compound	space group	case	functional	remark	result	experimental value
CdAg2SiSe4	I-42m, No. 121	positive charge carriers (holes)	HSE06 + spin-orbit coupling	-	Seebeck coefficient S at T = 900 K and doping concentration 1e+18 cm⁻³ 732 μV K⁻¹; Seebeck coefficient S at T = 900 K and doping concentration 1e+19 cm⁻³ 535 μV K⁻¹; Seebeck coefficient S at T = 900 K and doping concentration 1e+20 cm⁻³ 338 μV K⁻¹; Seebeck coefficient S at T = 900 K and doping concentration 1e+21 cm⁻³ 155 μV K⁻¹	-
SrBi2O6	P-31m	-	r²SCAN	-	Fröhlich polaron constant α of conduction electrons 1.71; electron-polaron binding energy Eb 89 meV; electron polaron effective mass 0.57 m0; hole–LO-phonon Fröhlich coupling αh 5.52; average LO phonon energy 51 meV	-
Mg2GeO4 (magnesium orthogermanate)	P-3m1, No. 164	with the lattice vectors of Mg2SiO4	GGA-PBEsol	-	softest optical mode frequency at q = 0 (negative if unstable) 122.6 cm⁻¹; mean high-frequency relative permittivity 3.193; mean long-wavelength refractive index 1.787; Δn (ne − no) 0.055	unstrained Mg2GeO4 (Fd-3m): refractive index = 1.769 (powder, at 589 nm, grain immersion in white light)
amorphous Hf0.8Ba0.2O1.8 on GaN	-	-	r2SCAN with hybrid band edges	a learned potential made the glass; this method failed a lab check: barrier for electrons	conduction band offset (Hf0.8Ba0.2O1.8 relative to GaN) 1.95 eV	-
Os6Pb4O19	I23, No. 197	-	HSE	-	largest unsigned sphere-projected magnetic moment among osmium sites 0.76 μB	-
ZrSnTe4	Cmc21	-	r2SCAN+rVV10	-	shear modulus 17 GPa; Young's modulus (Y) 41 GPa	-
WNbZr	Imma, No. 74	-	r²SCAN	-	calculated band-gap energy 0.0 eV	-
Bi2ErO4Cl	P4/mmm, No. 123	S substituting for Cl, under the most favorable growth conditions for the defect	r2SCAN with HSE06 band edges	further charges may be stable	formation energy at the VBM for charge state +1 1.40 eV; formation energy at the VBM for charge state 0 0.97 eV; formation energy at the VBM for charge state -1 2.03 eV	-
Sr4AsNTe	Cmcm, No. 63	-	r2SCAN+rVV10	has imaginary modes	most negative phonon frequency -13 cm⁻¹; highest lattice vibrational frequency 472 cm⁻¹	-
RhInMgO4	P4_122, No. 91	600 K	r²SCAN	-	frequency below which phonons contribute 50% of κL in 100 nm grains 79 cm⁻¹; frequency below which phonons contribute 90% of κL in 100 nm grains 200 cm⁻¹	-
OsTe2 (osmium ditelluride)	Pa-3, No. 205	-	HSE06, corrected for spin-orbit coupling	-	formation energy -0.2 eV/atom	-
Na2HF	R-3m, No. 166	-	r2SCAN shifted to the HSE06 gap	-	static refractive index n(0) 1.48; clamped-ion dielectric permittivity ε(∞) 2.20; refractive index n (λ = 589 nm) 1.51; Δn (long-wavelength limit) 0.030; birefringence Δn at 589 nm 0.036; constringence 30	-
orthorhombic Sr2Si	Pnma	(100) surface, ending in Sr over Sr, from the bulk band edges	HSE	-	VBM depth below vacuum 2.3 eV	-
Ca3Al2Sb4	Pnnm	(121) surface	r²SCAN	-	surface energy σ 0.6 J/m²	-
In3Ga2Sb5	I-4m2	(100) surface, 6.7 Å film	LDA	doubtful: the gap is so narrow that the bands may be crossed or inverted	calculated direct gap Eg,dir 0.109 eV	-
Y3Ge5	Fdd2, No. 43	300 K	r²SCAN	-	frequency at 50% cumulative lattice thermal conductivity 41 cm⁻¹; frequency at 90% cumulative lattice thermal conductivity 138 cm⁻¹	-